CrTiO3 (C2)
functional: r2SCAN+U
maximum local moment m_max: 2.42 μ_B
saturation magnetization: 0.00 T
energy advantage of parallel spin alignment over the best alternative arrangement: -32.7 meV per magnetic atom

CoTeO4 (P21/c)
functional: r2SCAN+U+rVV10
maximum local moment m_max: 2.61 μ_B
saturation magnetization: 0.00 T
energy advantage of parallel spin alignment over the best alternative arrangement: -13 meV per magnetic atom

Bi2MgMnO6 (R3)
functional: r2SCAN+U
maximum local moment m_max: 2.59 μ_B
saturation magnetization: 0.00 T
energy advantage of parallel spin alignment over the best alternative arrangement: -2 meV per magnetic atom

ReTcCoP (I-4)
functional: DFT-r2SCAN
remark: the magnetic order is undecided
maximum local moment m_max: 0.72 μ_B
saturation magnetization: 0.00 T
magnitude of the spin polarisation P at the Fermi energy: 0.0 %
energy advantage of parallel spin alignment over the best alternative arrangement: -2 meV per magnetic atom

LiGaCrVO7 (P1)
functional: r2SCAN+U
remark: the magnetic order is undecided
maximum local moment m_max: 0.83 μ_B
saturation magnetization: 0.09 T
energy advantage of parallel spin alignment over the best alternative arrangement: -0.2 meV per magnetic atom

Mn3P4 (C2/m)
functional: DFT-r2SCAN
maximum local moment m_max: 2.44 μ_B
saturation magnetization: 0.00 T
magnitude of the spin polarisation P at the Fermi energy: 0.0 %
energy advantage of parallel spin alignment over the best alternative arrangement: -45 meV per magnetic atom

AuVS2 (R-3m)
functional: DFT-r2SCAN
maximum local moment m_max: 1.59 μ_B
saturation magnetization: 0.00 T
magnitude of the spin polarisation P at the Fermi energy: 0.0 %

Rb2FeO3 (C2/m)
functional: r2SCAN+U
maximum local moment m_max: 2.99 μ_B
saturation magnetization: 0.00 T
energy advantage of parallel spin alignment over the best alternative arrangement: -100 meV per magnetic atom

Rh2CoSn (I4/mmm)
functional: DFT-r2SCAN
maximum local moment m_max: 2.13 μ_B
saturation magnetization: 0.55 T
magnitude of the spin polarisation P at the Fermi energy: 21 %
energy advantage of parallel spin alignment over the best alternative arrangement: 56 meV per magnetic atom
experiment: saturation moment per atom = 0.61 μB

Ti2Tc (I4/mmm)
functional: DFT-r2SCAN
maximum local moment m_max: 0.48 μ_B
saturation magnetization: 0.30 T
magnitude of the spin polarisation P at the Fermi energy: 11 %
energy advantage of parallel spin alignment over the best alternative arrangement: 18.6 meV per magnetic atom

Ba2Mn3As4 (Amm2)
functional: DFT-r2SCAN
maximum local moment m_max: 3.96 μ_B
saturation magnetization: 0.00 T
energy advantage of parallel spin alignment over the best alternative arrangement: -436 meV per magnetic atom

MnAu4 (P-3m1)
functional: DFT-r2SCAN
maximum local moment m_max: 4.10 μ_B
saturation magnetization: 0.00 T
magnitude of the spin polarisation P at the Fermi energy: 0.0 %
energy advantage of parallel spin alignment over the best alternative arrangement: -19 meV per magnetic atom
experiment: MnAu4 (I4/m): ordered moment = 4.15 μB (for Mn, ordered alloy); MnAu4 (Ni4Mo type, I4/m): saturation moment per atom = 0.83 μB (extrapolated to 0 K)

U2BeSi (Pmn21)
functional: DFT-r2SCAN
maximum local moment m_max: 1.08 μ_B
saturation magnetization: 0.00 T
magnitude of the spin polarisation P at the Fermi energy: 0.0 %
energy advantage of parallel spin alignment over the best alternative arrangement: -35 meV per magnetic atom

CuMnBr4 (P2/m)
functional: r2SCAN+U
remark: the magnetic order is undecided
maximum local moment m_max: 4.45 μ_B
saturation magnetization: 0.00 T
magnitude of the spin polarisation P at the Fermi energy: 0.0 %
energy advantage of parallel spin alignment over the best alternative arrangement: -2 meV per magnetic atom

KU2O6 (I4/mmm)
functional: r2SCAN+U
remark: the magnetic order is undecided
maximum local moment m_max: 0.88 μ_B
saturation magnetization: 0.08 T

VO(OH) (Pc)
functional: r2SCAN+U+rVV10
maximum local moment m_max: 1.49 μ_B
saturation magnetization: 0.00 T
energy advantage of parallel spin alignment over the best alternative arrangement: -12 meV per magnetic atom

Li2Ca3N6 (P63/mcm)
functional: r2SCAN+rVV10
remark: the magnetic order is undecided
maximum local moment m_max: 0.06 μ_B
saturation magnetization: 0.02 T
magnitude of the spin polarisation P at the Fermi energy: 16 %
energy advantage of parallel spin alignment over the best alternative arrangement: 3 meV per magnetic atom

Ni2CoSe3 (P63/mmc)
functional: DFT-r2SCAN
maximum local moment m_max: 2.24 μ_B
saturation magnetization: 0.00 T

SrCo(TeO3)2 (P21/c)
functional: r2SCAN+U
maximum local moment m_max: 2.60 μ_B
saturation magnetization: 0.00 T
energy advantage of parallel spin alignment over the best alternative arrangement: -12.1 meV per magnetic atom

GdRuC2 (Cmcm)
functional: DFT-r2SCAN
maximum local moment m_max: 6.97 μ_B
saturation magnetization: 1.51 T
magnitude of the spin polarisation P at the Fermi energy: 1 %
energy advantage of parallel spin alignment over the best alternative arrangement: 2 meV per magnetic atom

Na2TcI6 (P-31m)
functional: r2SCAN+rVV10
maximum local moment m_max: 2.36 μ_B
saturation magnetization: 0.00 T
energy advantage of parallel spin alignment over the best alternative arrangement: -13.1 meV per magnetic atom

KTlMnCl6 (I-4)
functional: r2SCAN+U
maximum local moment m_max: 4.43 μ_B
saturation magnetization: 0.00 T
energy advantage of parallel spin alignment over the best alternative arrangement: -27.8 meV per magnetic atom

Hf4ZrTi (P-6m2)
functional: DFT-r2SCAN
remark: the magnetic order is undecided
maximum local moment m_max: 0.42 μ_B
saturation magnetization: 0.02 T
magnitude of the spin polarisation P at the Fermi energy: 0.0 %
energy advantage of parallel spin alignment over the best alternative arrangement: 1 meV per magnetic atom

PdTcCl6 (P-31c)
functional: r2SCAN+rVV10
maximum local moment m_max: 2.00 μ_B
saturation magnetization: 0.00 T

Mn3CrO6 (P1)
functional: r2SCAN+U
remark: the magnetic order is undecided
maximum local moment m_max: 3.33 μ_B
saturation magnetization: 0.00 T
energy advantage of parallel spin alignment over the best alternative arrangement: -10 meV per magnetic atom

Na2MnTeO6 (R3)
functional: DFT-r2SCAN
maximum local moment m_max: 2.50 μ_B
saturation magnetization: 0.00 T
energy advantage of parallel spin alignment over the best alternative arrangement: -2 meV per magnetic atom

Ca2MnSbO6 (P-1)
functional: DFT-r2SCAN
maximum local moment m_max: 3.26 μ_B
saturation magnetization: 0.00 T
energy advantage of parallel spin alignment over the best alternative arrangement: -2 meV per magnetic atom

BeMnO2 (I-42d)
functional: PBE+U
maximum local moment m_max: 4.02 μ_B
saturation magnetization: 0.00 T
energy advantage of parallel spin alignment over the best alternative arrangement: -169 meV per magnetic atom

ReMn2H6 (Fm-3m)
functional: r2SCAN+rVV10
maximum local moment m_max: 3.95 μ_B
saturation magnetization: 0.00 T
magnitude of the spin polarisation P at the Fermi energy: 0.0 %
energy advantage of parallel spin alignment over the best alternative arrangement: -136.1 meV per magnetic atom

LiNiI3 (R3c)
functional: DFT-r2SCAN
maximum local moment m_max: 1.38 μ_B
saturation magnetization: 0.00 T
energy advantage of parallel spin alignment over the best alternative arrangement: -99 meV per magnetic atom

CsCrTiCl6 (Imma)
functional: DFT-PBE
maximum local moment m_max: 3.28 μ_B
saturation magnetization: 0.22 T
magnitude of the spin polarisation P at the Fermi energy: 100 %
energy advantage of parallel spin alignment over the best alternative arrangement: 52.6 meV per magnetic atom

K2CoVO4(OH) (P21)
functional: r2SCAN+U
maximum local moment m_max: 2.46 μ_B
energy advantage of parallel spin alignment over the best alternative arrangement: -19 meV per magnetic atom